Task: estimate the PET-OMAD-S (machine-learned potential) result for alpha-Sn (space group Fd-3m).
Answer: volume 34.8 Å³/atom
When it is measured, the volume is 34.19 Å³/atom (diffraction).

Q: What does r²SCAN give for VSbO4 (space group I41md)?
A: The density is 5.96 g/cm³ and the cohesive energy is 5.17 eV/atom.
In experiments on VSbO4 (P42/mnm), the density is 5980 kg/m³, or 5.98 g/cm³.

Task: estimate the GGA-PBE result for Gd3CSe2F (space group P63/mmc).
Answer: density 7.64 g/cm³, energy above competing phases 89 meV/atom and cohesive energy 5.44 eV/atom

Q: What does GGA-PBEsol give for CoNiSn$_{2}$ (space group P4/mmm)?
A: The density of states within about 0.2 eV of the Fermi level is 0.677 states/eV per atom, the mean Fermi velocity is 3.697 10⁵ m/s, the shear modulus (Hill average) is 22.16 GPa, the Young's modulus (Hill average) is 63.10 GPa, the elastic constant C11 is 177.2 GPa and the elastic constant C12 is 121.5 GPa.

Q: What does r²SCAN give for SrAl$_{2}$GeO$_{6}$ (space group Cmcm) (temperature: 300)?
A: The lattice thermal conductivity in its best direction at 300 K by the Boltzmann equation in r2SCAN is 16.12 W/(m K), the lattice thermal conductivity in r2SCAN at 300 K in the worst direction is 7.50 W/(m K), the ratio of the lattice thermal conductivity in r2SCAN at 300 K in the best direction to that in the worst is 2.1, the mean lattice thermal conductivity with one isotope of each element at 300 K by the Boltzmann equation in r2SCAN is 13.16 W/(m K), the mean width of the phonons, as a share of their frequency, in r2SCAN at 300 K is 1.1 % and the share of the lattice thermal conductivity that is tunnelling between modes at 300 K by the Boltzmann equation in r2SCAN is 3 %.

Q: What does r²SCAN give for Tc$_{2}$FeGe (space group Fm$\bar{3}$m)?
A: The largest atomic moment is 2.71 μB, the magnetisation is 0.00 T, the size of the spin polarisation at Fermi level is 0.0 % and the lead of parallel spins over the best other order is -11 meV per magnetic atom.

Task: estimate the GGA-PBE result for GdMgRh$_{2}$ (space group Fm$\bar{3}$m).
Answer: net moment 0.00 μB/atom

Q: What does DFT-LDA give for 1T-SnS$_{2}$ (-2.25% uniaxial strain parallel to [1$\bar{1}$00])?
A: The calculated band gap is 0.95 eV.
Measurements on unstrained SnS2 (P-3m1) find a band gap of 2.2 eV (298 K, direct).

Task: estimate the r²SCAN result for LiCuF$_{2}$ (space group R$\bar{3}$m).
Answer: density 4.35 g/cm³, energy above competing phases 51 meV/atom and cohesive energy 4.03 eV/atom

Task: estimate the r2SCAN+rVV10 result for PdRhSe$_{2}$Br$_{2}$ (space group C2/m).
Answer: exfoliation energy 15.8 meV/Å²

Task: estimate the r²SCAN result for La3Pd4 (space group R-3).
Answer: energy of formation -0.86 eV/atom

Q: What does PET-MAD-S 1.6 (machine-learned potential) give for B2 ScRu (ε$_{biax}$ = +0.5% in the (001) plane) (remark: without LO-TO splitting)?
A: The top optical phonon is 204 cm-1.